DFT results

trigonal ZrSSe (P3m1, no. 156), under 4.5 GPa pressure by rev-vdW-DF2 (remark: doubtful: the gap is so narrow that the bands may be crossed or inverted) -> calculated smallest direct gap 0.984 eV
orthorhombic iridium bismuth sulfide IrBiS (100) surface (Pca2₁, no. 29), 6.1 Å thick film by r²SCAN -> calculated smallest direct gap 0.446 eV
Pt2Cu2AsPS4 (Cm), at 12 GPa by r2SCAN+SOC (remark: doubtful: the gap is so narrow that the bands may be crossed or inverted) -> calculated smallest direct gap 0.879 eV
tetragonal Hg₂GeTe₄ (I4̄, no. 82), -3% (100) biaxial strain by Hartree-Fock -> calculated smallest direct gap 5.874 eV; vs observed: unstrained Hg2GeTe4 (I-4): band gap 0.4 eV (polycrystal, Goldsmid-Sharp estimate from the measured Seebeck maximum)
roquesite (copper indium sulfide), under 3 GPa pressure by HSE -> calculated smallest direct gap 1.325 eV; vs observed: CuInS2 (I-42d) at ambient pressure: band gap 1.5 eV (optical absorption and thermoreflectance)
tetragonal Ba₂Cu₂ZnO₂S₂ (I4/mmm, no. 139) by GGA-PBEsol -> calculated smallest direct gap 0.752 eV
Al6P5As (C222), +2.4% uniaxial strain along [010], other dimensions held by HSE -> calculated smallest direct gap 2.195 eV
ScY2AlN4 (R-3m) by HSE12 -> calculated smallest direct gap 2.716 eV
Zn7S3Te4 (Imm2), +4.5% shear strain between [001] and [100] by GGA-PBEsol -> calculated smallest direct gap 0.600 eV
monoclinic C₁₄H₂₄Si₂ (C2/m, no. 12), under 2 GPa pressure by LDA -> calculated smallest direct gap 4.490 eV
Zn3SbI3 (Pm) by SG4 -> calculated smallest direct gap 0.996 eV
tetragonal hafnium oxide (HfO₂) (P4₂/nmc, no. 137) by GLLB-SC -> calculated smallest direct gap 7.956 eV; vs observed: HfO2 (monoclinic, P21/c): smallest direct gap 5.61 eV (powder, 300 K, diffuse reflectance)
monoclinic gallium aluminum nitride GaAl₂N₃ (Cc, no. 9) by BLYP -> calculated smallest direct gap 3.482 eV; vs observed: GaAl2N3 (alloy, P63mc): band gap 4.87 eV (film, optical transmittance and reflectance)
tetragonal Na₂La₂SbCl₅ (I4/mmm, no. 139), under 2 GPa pressure by revPBE0 -> calculated smallest direct gap 0.847 eV
monoclinic oxalic acid (C₂H₂O₄) (P2₁/c, no. 14), under 1 GPa pressure by DD-PBE0 -> calculated smallest direct gap 7.467 eV
monoclinic zinc tungstate (ZnWO₄) (P2/c, no. 13) by EV93 -> calculated smallest direct gap 3.130 eV
triclinic AsF₄ (P1, no. 1) by HSE06+D3(BJ) -> calculated smallest direct gap 7.102 eV
delafossite YCuO2 (R-3m), +1% uniaxial strain along [11-20] by LDA -> calculated smallest direct gap 2.721 eV
Cu2ZnO3 (Pmmn), (100) surface, 7.8 Å film by WC -> calculated smallest direct gap 0.277 eV
rhombohedral cadmium magnesium telluride Cd₆MgTe₇ (R3m, no. 160) by r²SCAN -> calculated smallest direct gap 1.308 eV
orthorhombic Ag₂GeS₂Te (Imm2, no. 44) by HSE -> calculated smallest direct gap 0.965 eV, hole mass (harmonic mean over directions) 0.267 m_e
BeZn2Se3 (P3m1), at 1 GPa by GW (G0W0 from HSE06) -> calculated smallest direct gap 3.647 eV
tetragonal GaAl₂P₂Sb (I4̄m2, no. 119), under 2 GPa pressure by TM -> calculated smallest direct gap 1.080 eV
monoclinic beryllium cadmium mercury sulfide BeCdHgS₃ (Cm, no. 8) by HSE -> calculated smallest direct gap 2.144 eV, shear modulus (Hill average) 27.44 GPa, Young's modulus (Hill average) 72.60 GPa, Poisson's ratio (Hill average) 0.323, longitudinal speed of sound in a polycrystal 4.388 km/s, transverse speed of sound in a polycrystal 2.245 km/s
tetragonal zircon bismuth vanadate by LDA -> calculated smallest direct gap 2.601 eV
rhombohedral rubidium potassium silver antimonide Rb₂KAg₃Sb₂ (R3̄m, no. 166), -1% (101̄0) biaxial strain by GW (G0W0 from r2SCAN) -> calculated smallest direct gap 1.974 eV
orthorhombic tridymite (silica) (C222₁, no. 20), +1.6% (010) biaxial strain by r²SCAN -> calculated smallest direct gap 6.273 eV; vs observed: unstrained SiO2 (P42/mnm): optical gap 8.75 eV (single crystal, 290 K, optical absorption threshold)
vacancy-ordered double perovskite rubidium hexabromopalladate (110) surface, 7.3 Å thick film by HISS -> calculated smallest direct gap 2.427 eV
LiLa2CuO2S2 (P-4m2), -1.6% biaxial strain in the (100) plane by HISS -> calculated smallest direct gap 3.725 eV
rhombohedral magnesium mercury zinc selenide Mg₂HgZn₂Se₅ (R3m, no. 160), [112̄0] axis strained uniaxially by +2% by HSE -> calculated smallest direct gap 1.417 eV, energy relative to the unstrained cell 1.747 meV/atom, uniaxial stress, positive in tension 1.085 GPa
NaO3Cl (P213), (110) surface, 9.3 Å film by HSE -> calculated smallest direct gap 6.550 eV
monoclinic SnSH₂ (Cm, no. 8), constrained to the GeSH₂ lattice by HSE -> calculated smallest direct gap 2.998 eV